Computed values

Q: What does r²SCAN+rVV10 give for K2Tl3GaI6 in C2/m, #12?
A: The atomic volume is 41 Å³ per atom.

Q: What does r2SCAN give for Ti3Pt4As4 in I-42m, #121?
A: The electron effective mass is 0.81 m0.

Q: What does PET-OMat-S (machine-learned potential) give for ordered Al0.5In0.5Sc in P4/mmm, #123?
A: The lowest optical-branch frequency at the BZ center (negative for an imaginary mode) is 118.1 cm^-1.

Q: What does r2SCAN give for Ta6Mn5Ru in Immm?
A: The ε_2^inter(3 eV) is 30 and the ε_2^inter(5 eV) is 16.

Q: What does r²SCAN+rVV10 give for C6H4I2N2O2 in P21/c?
A: The mean atoms-in-molecules (AIM) basin volume for C is 10.0 Å³, the mean atoms-in-molecules (AIM) basin volume for H is 5.0 Å³, the mean atoms-in-molecules (AIM) basin volume for O is 16.1 Å³, the mean atoms-in-molecules (AIM) basin volume for N is 10.6 Å³ and the mean atoms-in-molecules (AIM) basin volume for I is 44.9 Å³.

Task: estimate the r2SCAN result for a-Ca45Ni22Zr20B13 (remark: a learned potential made the glass).
Answer: gravimetric density 3.233 g/cm3, mean coordination 11.483, mean bond distance 3.217 Å and ΔE_f -0.064 eV/atom

Task: estimate the PET-OMAD-S (machine-learned potential) result for Pt6CdAg3 in Pm, #6.
Answer: lowest optical-branch frequency at the BZ center (negative for an imaginary mode) 34.32 cm^-1

Q: What does r2SCAN give for Pt3CuB in C2/m, #12?
A: The ρλ product along the least favorable axis is 14.7 ×10⁻¹⁶ Ω m².

Q: What does HISS give for Ni6SiAs in P4/mmm, #123?
A: The lowest optical-branch frequency at the BZ center (negative for an imaginary mode) is 119.2 cm^-1.

Task: estimate the r²SCAN+rVV10 result for In2F3 in P2_1/c, #14.
Answer: bulk modulus 13 GPa

Experiment gives Mo3Sb7 (Im-3m) an electron–phonon coupling constant of 0.57 (polycrystal, by McMillan's formula, McMillan equation) and a superconducting temperature of 2.3 K.
Q: What does r2SCAN give for trimolybdenum heptaantimonide in Im-3m, #229?
A: The Eliashberg coupling constant λ is 1.24, the proportion of the total e-ph coupling strength λ carried by the three lowest-lying branches is 28 %, the superconducting transition temperature is 10 K, the superconducting critical temperature T_c (anisotropic calculation) is 11 K, the T_c^McMillan is 10 K and the Allen-Dynes superconducting critical temperature is 11 K.

Task: estimate the r²SCAN+rVV10 result for the F-43m InP(110)/P-4m2 AlGaAs2(112) [zincblende (110)] interface, lattice match 2 (remark: not checked against measurements).
Answer: valence-band offset (InP minus AlGaAs2) -0.11 eV and conduction-band offset (InP minus AlGaAs2) -0.43 eV

Task: estimate the r2SCAN result for KMnP in P4/nmm.
Answer: mean-field ordering temperature 1230 K, asymptotic Curie temperature -2430 K, energy width of the spin-wave spectrum 142 meV and lowest magnon velocity 9.3 km s⁻¹

Q: What does r2SCAN give for TaMnB4 in P6/mmm?
A: The average Bader charge of Ta is 1.54 e, the average Bader charge of Mn is 1.00 e and the average Bader charge of B is -0.63 e.

Task: estimate the r²SCAN+rVV10 result for MoSb in P4/nmm.
Answer: shear modulus 38.7 GPa, Young modulus 97.6 GPa, Poisson ratio 0.26, volumetric mass density 8.62 g/cm3, bulk modulus (K) 65.6 GPa and universal elastic anisotropy index 2.6

Q: What does r2SCAN give for Zr3Cu2Zn in Cmmm, #65?
A: The lightness (L*) is 77, the a* is 0.00, the CIELAB yellow-blue coordinate b* is 5 and the C* (CIELAB color) is 5.

Q: What does r2SCAN give for monocalcium gallate (1 1 0) in Pna2_1, #33 (outermost layer a half-occupied layer of O, subsurface 2 O and Ga, from the bulk band edges)?
A: The surface electron affinity χ is 3.2 eV.

Task: estimate the HSE06 result for RbLiMoO4 in P63.
Answer: ΔH_f -2.2 eV/atom

Task: estimate the r2SCAN result for LiNa2CuO2 in I4/mmm, #139.
Answer: theoretical bandgap energy 2.1 eV

Q: What does r2SCAN give for HfTiZn2In in Amm2, #38?
A: The bare plasma frequency ω_pl is 3.32 eV, the rms electron group velocity at E_F is 3.98 ×10⁵ m/s, the ρλ is 18.3 ×10⁻¹⁶ Ω m², the ħω_p,min is 2.89 eV, the largest principal value of ω_p is 3.89 eV and the resistivity × MFP along the best axis is 13.8 ×10⁻¹⁶ Ω m².

Task: estimate the r2SCAN result for MnSc3N4 in Cmmm, #65.
Answer: Mn-3d N(E_F) per eV per Mn atom 0.23, Sc-3d N(E_F) per eV per Sc atom 0.040 and N-2p N(E_F) per eV per N atom 0.070

Task: estimate the r2SCAN result for MnNiPdPt in Pmmm, #47.
Answer: D(E_F) 0.56 per eV per atom

Q: What does r²SCAN with HSE06 band edges give for a Li_Zn center in ordered Mg0.5Cd0.25Zn0.25O in I-42m, #121 (under the most favorable growth conditions for the defect) (remark: further charges may be stable)?
A: The E_f(q = +1, E_F = E_VBM) is 1.86 eV, the E_f(q = 0, E_F = E_VBM) is 1.69 eV and the E_f(q = -1, E_F = E_VBM) is 2.82 eV.

Task: estimate the r2SCAN result for YGaSn2 in I4/mmm.
Answer: n(Y 4d) per atom summed over filled states 2.4, centroid of the occupied Y 4d PDOS (E_F = 0) -2.69 eV, n(Ga 4s) per atom summed over filled states 1.4, centroid of the occupied Ga 4s PDOS (E_F = 0) -5.77 eV, n(Ga 4p) per atom summed over filled states 1.8 and centroid of the occupied Ga 4p PDOS (E_F = 0) -3.52 eV